When a sheet of Sn4Se3S5 [Cm] (1 layer) is calculated with MACE-MPA-0+D3(BJ) (machine-learned potential), the cleavage energy is 0.36 J/m2.
We ran GGA-PBEsol on Ba2SO [P4/mmm] and found that its bulk modulus is 55 GPa.
We ran r²SCAN on half-Heusler LaPdBi and found that its density is 9.09 g/cm³, its energy above competing phases is -95 meV/atom and its cohesive energy is 4.54 eV/atom.
We ran rev-vdW-DF2 on GeCrTe3 [R-3] and found that its largest spin moment on one atom is 3.015 μB. In experiments on GeCrTe3 (R-3), the ordered moment is 3 μB (layered van der Waals crystal, ferromagnetic, single crystal, for Cr, 10 K, magnetization).
We ran r²SCAN on sodium antimonite (NaSbO2) [C2/c] and found that its density is 4.74 g/cm³.
When In2AlN3 [I-4m2] is calculated with PET-MAD-S 1.6 (machine-learned potential), the mean lattice thermal conductivity at 300 K is 76.65 W/(m K), the lattice thermal conductivity across the c axis at 300 K is 88.07 W/(m K) and the mean lattice thermal conductivity at 300 K with a single isotope of each element is 77.31 W/(m K).
When beta-magnesium pyrophosphate [C2/m] is calculated with HSE, the computed band gap is 7.56 eV.
When face-centered cubic aluminum (pressurized to 15 GPa) is calculated with GGA-PBEsol, the phonon-limited resistivity at 300 K is 1.4 μΩ cm. In the lab, Al (Fm-3m) at ambient pressure shows a resistivity of 2.65 μΩ cm (bulk metal).
We ran GGA-PBE on GeSiC2 [R3m] and found that its volume is 11.9 Å³/atom.
We ran GGA-PBEsol on alpha-Ta2C [P-3m1] (at 9 GPa) (remark: doubtful) and found that its Drude plasma energy (along c) is 3.909 eV.
We ran r2SCAN+rVV10 on LuNi4Cd [F-43m] and found that its formation energy is -0.35 eV/atom.
We ran GGA-PBE on Tb3Nb2B10 [P6/mmm] and found that its shear modulus is 196.4 GPa and its Young's modulus is 448 GPa.
We ran GGA-PBEsol on rock-salt PbSe [Fm-3m] and found that its Poisson's ratio (Hill average) is 0.263, its longitudinal speed of sound in a polycrystal is 3.357 km/s, its transverse speed of sound in a polycrystal is 1.903 km/s and its elastic Debye temperature is 206.5 K. Measurements on it find a Poisson's ratio of 0.28, a longitudinal speed of sound of 3220 m/s (NaCl type), a transverse speed of sound of 1750 m/s, or 1.75 km/s (300 K, ultrasonic pulse-echo) and a Debye temperature of 138 K (200 K, calorimetric).
When BiPt2TeBr2 [Pmmm] is calculated with r2SCAN+rVV10, the formation energy is -0.41 eV/atom.
We ran r²SCAN on LiAlC [R-3m] and found that its density is 2.47 g/cm³, its energy above competing phases is 6 meV/atom and its cohesive energy is 4.49 eV/atom.
When CsIF [I4/mmm] is calculated with r²SCAN, the density is 4.39 g/cm³ and the cohesive energy is 2.84 eV/atom.
When B3 aluminum phosphide is calculated with DFT-LDA, the bulk modulus is 90 GPa. When AlP (F-43m) is measured, the bulk modulus is 95 GPa.
We ran r²SCAN on Tl2Sr2O3 [I2_13] and found that its net magnetic moment is 0.00 μB/atom.
When OsAsPo [P21/c] is calculated with r²SCAN, the net magnetic moment is 0.00 μB/atom.
When the Si_i (q = 0) defect in Mg2SnSiN4 [I-4] (32-site supercell) is calculated with GGA-PBEsol, the computed widest gap near the Fermi level is 0.908 eV and the computed gap between filled and empty levels is 0.908 eV.
We ran PBEsol+DMFT at 600 K with U = 2.5 eV and J = 0.7 eV on CrRh [P6_3/mmc] (u: 2.5, j: 0.7, kelvin: 600) and found that its magnetic ions' share of the states at the poorer edge of the gap by DMFT, taken as 0 if there is no gap or a wide band sets it is 0.0 %.
We ran DFT-LDA on Fe3CoNi8 [P2/m] (-1.5% biaxial strain in the (010) plane) and found that its density of states within about 0.4 eV of the Fermi level is 0.896 states/eV per atom, its spin polarisation near the Fermi level is -46.08 %, its largest spin moment on one atom is 2.672 μB, its energy relative to the unstrained cell is 4.765 meV/atom and its mean in-plane stress, positive in tension is -5.206 GPa.
We ran SevenNet-0 (machine-learned potential) on HfTa2Nb2Si5 [R3m] (remark: doubtful: it relaxed to a cell whose proportions differ from the given one's by over 8%) and found that its lowest optical phonon at the zone centre (negative if imaginary) is 75.57 cm⁻¹.
We ran GGA-PBEsol on matlockite-type BaFCl (pressurized to 3 GPa) and found that its change in volume is -5.331 %.